DFT results

With r2SCAN, we obtain for Cu3Au2Zn3 [Pmmm] an interband ε2 (3 eV) of 9.8 and an interband ε2 (5 eV) of 4.7.
Calculations on the 3d core orbital of barium in Ba2IrO4 [I4/mmm] (reference: barium, in space group 229) with r2SCAN yield a binding energy from the Fermi level of 778.85 eV, a binding energy shift of -1.65 eV, an initial state part of the shift of -2.90 eV and a screening part of the shift of 1.25 eV.
Calculations on Al4Pb [I4/m] with SOGGA yield a theoretical band gap of 0.00 eV.
With r2SCAN, we obtain for Ag4SiO4 [P42/n] a volume of 14.5 Å³/atom. Experimentally, it has a volume of 14.75 Å³/atom (diffraction).
Calculations on BeS [R3m] with r2SCAN yield an electronic permittivity of 4.94, an ionic permittivity of 2.11, a refractive index of 2.22, a birefringence of 0.003, a reflectance below the gap of 0.144 and an electronic polarisability of 3.91 Å³ per formula unit.
With r2SCAN, we obtain for LaMg4Ag2 [Cmmm] a states at the Fermi level per eV per atom of its element (La 5d) of 1.40, a states at the Fermi level per eV per atom of its element (La 4f) of 0.13 and a states at the Fermi level per eV per atom of its element (Ag 4d) of 0.044.
With r2SCAN+rVV10, we obtain for Tl2PdAs2Se6 [P-3] a band centre from the valence band top (filled shells, As 4s) of -10.92 eV, an electrons per atom (filled shells, As 4p) of 2.9, an electrons per atom (filled shells, Se 4p) of 4.3 and a band centre from the valence band top (filled shells, Se 4p) of -2.76 eV.
With r2SCAN+rVV10 with HSE06 band edges, we obtain for the tetragonal AgInS2(101)/zircon-type HfSiO4(100) heterojunction a valence offset (film less substrate) of 3.05 eV and a conduction offset (film less substrate) of -2.79 eV.
With r2SCAN, we obtain for ordered ZnGe0.5Si0.5N2 [I-42m] a static dielectric constant of 9.5.
Calculations on TiIr4Al5 [P4/mmm] with r2SCAN yield an elastic constant (C11) of 385 GPa, an elastic constant (C12) of 105 GPa, an elastic constant (C13) of 150 GPa, an elastic constant (C33) of 235 GPa, an elastic constant (C44) of 141 GPa and an elastic constant (C66) of 125 GPa.
With r2SCAN+rVV10, we obtain for La3GeTe2 [Immm] a field gradient Vzz (Ge) of 3.64 ×10²¹ V/m², a field gradient's asymmetry (Ge) of 0.60, a quadrupole coupling size (Ge) of 17.2 MHz, a highest NQR line (Ge) of 2.79 MHz, a field gradient Vzz (Te) of -3.61 ×10²¹ V/m² and a field gradient's asymmetry (Te) of 0.10.
Calculations on Ca2YAgSe4 [P2/m] with HSE06 yield a lattice constant a of 7.148 Å, a lattice constant b of 4.165 Å, a lattice constant c of 7.167 Å, a density of 4.891 g/cm³, a mean distance to the nearest neighbour of 2.896 Å and a β of the conventional cell of 109.4 °.
Calculations on a Te-site vacancy in ordered MgTe0.5Se0.5 [P3m1] (Δμ at the growth limit of lowest defect ΔHf) with r2SCAN+rVV10 with HSE06 band edges (remark: further charges may be stable) yield a formation energy with Fermi level in mid gap of 1.36 eV.
Calculations on HoZnPO [R-3m] with HSE06 (remark: 4f levels left out) yield a theoretical band gap of 1.92 eV.
Calculations on PdCo2Sn4 [R-3m] with PET-OMat-S (machine-learned potential) yield an elastic constant C44 of 63.08 GPa, a Poisson's ratio (Hill average) of 0.323, a longitudinal speed of sound in a polycrystal of 4.263 km/s, a transverse speed of sound in a polycrystal of 2.180 km/s and an elastic Debye temperature of 270.8 K.
Calculations on ordered PbCdS1.5Se0.5 [R-3m] with PET-OMAD-S (machine-learned potential) yield a lowest optical phonon at the zone centre (negative if imaginary) of 45.60 cm⁻¹.